First-principles data

tetragonal MnFe (space group P4/mmm, tetragonal) / r2SCAN + spin-orbit coupling / μ₀M_spin 1.15 T
monoclinic YO2 (space group C2/m, monoclinic) / MS-PBEl / volume 13.2 Å3/atom [measured: YO2 (P21/c): volume 17.16 Å³/atom (diffraction)]
triclinic Mg3CdHgSeTe4 (space group P1, triclinic) / DFT-r2SCAN / shear sound speed (polycrystalline) 1.710 km/s / Debye temperature from elastic constants 178.7 K
chalcopyrite MgSiP2, Pd replacing Si, sublattice concentration 1/16 / PBEsol+DMFT / largest long-lived d-shell local moment in the paramagnetic state 0.124 μ_B / largest instantaneous d-electron local moment 0.778 μ_B
LuVRh2SbAs (space group P-4m2) / DFT-r2SCAN / density ρ 9.26 g/cm^3 / signed distance to the hull of all other phases (positive above) 72 meV per atom / E_coh per atom 5.03 eV/atom
tetragonal WRuIr6 (space group P4/mmm, tetragonal) / DFT-r2SCAN / interband imaginary permittivity ε″ at 0.5 eV 158 / interband imaginary permittivity ε″ at 0.75 eV 105 / interband imaginary permittivity ε″ at 1 eV 64 / interband imaginary permittivity ε″ at 1.25 eV 43 / interband imaginary permittivity ε″ at 1.5 eV 38 / interband imaginary permittivity ε″ at 2 eV 39
CH5SeSBr3 (space group P1) / r2SCAN + spin-orbit coupling / hole-band spin splitting 22 meV / linear-in-k valence-band spin-splitting parameter 0.98 eV Å / conduction-band spin splitting Δc 5 meV / conduction-band spin-splitting constant α 0.55 eV Å
monoclinic Sc2Zr2N3 (space group C2/m, monoclinic) / DFT-r2SCAN / C11 324 GPa / C12 80.7 GPa / C13 117 GPa / C22 341 GPa / C23 93.8 GPa / C33 375 GPa
film of BaMg2Bi2(0001) on ilmenite-type CaSnO3(0001) / r2SCAN+rVV10 / separation work 1.08 J/m^2 / minimum distance across the interface d_min 2.02 Å
α-GeS / DFT-r2SCAN / Fröhlich α for holes 0.80 / electron Fröhlich coupling constant 0.50
monoclinic Na2Ag3Br8 (space group C2/m, monoclinic) / r2SCAN+rVV10 / EFG tensor eigenvalue Vzz for Na -0.35 ×10²¹ V/m² / asymmetry parameter η of the Na EFG tensor 0.22 / magnitude of CQ(Na) 0.874 MHz / highest-frequency Na NQR line 0.441 MHz
Fe2CuGa (space group I4/mmm) / DFT-r2SCAN / m(Fe) 2.71 μ_B / m(Ga) -0.10 μ_B
monoclinic Ag2VF7 (space group C2/c, monoclinic) / DFT-HSE06 / calculated bandgap 1.27 eV
monoclinic Na8I3Br4 (space group C2/m, monoclinic) / r2SCAN+rVV10 / calculated bandgap 0.00 eV
TaRhPt2 (space group P4/mmm) / DFT-r2SCAN / asymmetry parameter η of the Ta EFG tensor 0.00 / EFG tensor eigenvalue Vzz for Rh -4.71 ×10²¹ V/m² / asymmetry parameter η of the Rh EFG tensor 0.00
amorphous Si71Li29 oxide / r2SCAN+rVV10 (remark: a learned potential made the glass) / density ρ 2.39 g/cm^3